Laboratory data

formula, source, volume of the unit cell [Å³]
"GdNi4Au (MgSnCu4 type, F-43m, Z = 4, X-ray diffraction)", experimental, 363
"Sc2Co (I4/mcm, Z = 4, X-ray diffraction)", experimental, 228
"Co2VO4 (spinel, Fd-3m, 56 atoms per cell)", experimental, 589
"NaTiF4 (Pbcn, 24 atoms per cell, diffraction)", experimental, 317
"TiGaFe2 (Fm-3m, Z = 4, diffraction)", experimental, 201
"RbNdSe2 (R-3m, hexagonal axes, 12 atoms per cell, 153 K, diffraction)", experimental, 383
"EuPt2 (Fd-3m, Z = 8, diffraction)", experimental, 462
"MgB2 (hexagonal, P6/mmm, 3 atoms per cell)", experimental, 29
"Cs2ZnN12 (Pca21, 60 atoms per cell, diffraction)", experimental, 1110
"Pd2Si (C22, P-62m, Z = 3)", experimental, 124
"Tl2PS3 (Pbca, Z = 16, diffraction)", experimental, 2490
"PbS (galena, Fm-3m, 8 atoms per cell)", experimental, 208
"C11H8ClN3O (P-1, Z = 2, 173 K, diffraction)", experimental, 512
"Nd(OH)3 (Y(OH)3 type, P63/m, 14 atoms per cell)", experimental, 134
"H5C5NO (P41212, 48 atoms per cell, 295 K, diffraction)", experimental, 437
"Au2HgP2 (Cmcm, Z = 4, X-ray diffraction)", experimental, 409
"Ti2In5 (P4/mbm, 14 atoms per cell, single crystal, X-ray diffraction)", experimental, 300
"Sr2P6O17 (P21, Z = 2, diffraction)", experimental, 645
"AgPt3 (γ, L1_2 (AuCu3 type), Pm-3m, 4 atoms per cell, composition approximate)", experimental, 58
"Ca3Al2H12O12 (Ia-3d, Z = 8, 200 K, diffraction)", experimental, 1980
"Ba3FeS5 (Pnma, Z = 4, diffraction)", experimental, 1010
"DyNi3Al9 (R32, hexagonal axes, Z = 6, single crystal, single-crystal X-ray diffraction)", experimental, 1250
"NbPtSi (Pnma, 12 atoms per cell, powder XRD)", experimental, 180
"NiO (fcc, Fm-3m, 8 atoms per cell, cubic phase above 210 C)", experimental, 74
"Cs3Bi2Br9 (P-3m1, 14 atoms per cell, powder X-ray diffraction)", experimental, 544
"Cu2CdSnS4 (stannite, I-42m, Z = 2, 300 K)", experimental, 338
"K6InTe4Cl (P63mc, Z = 2, 298 K, diffraction)", experimental, 884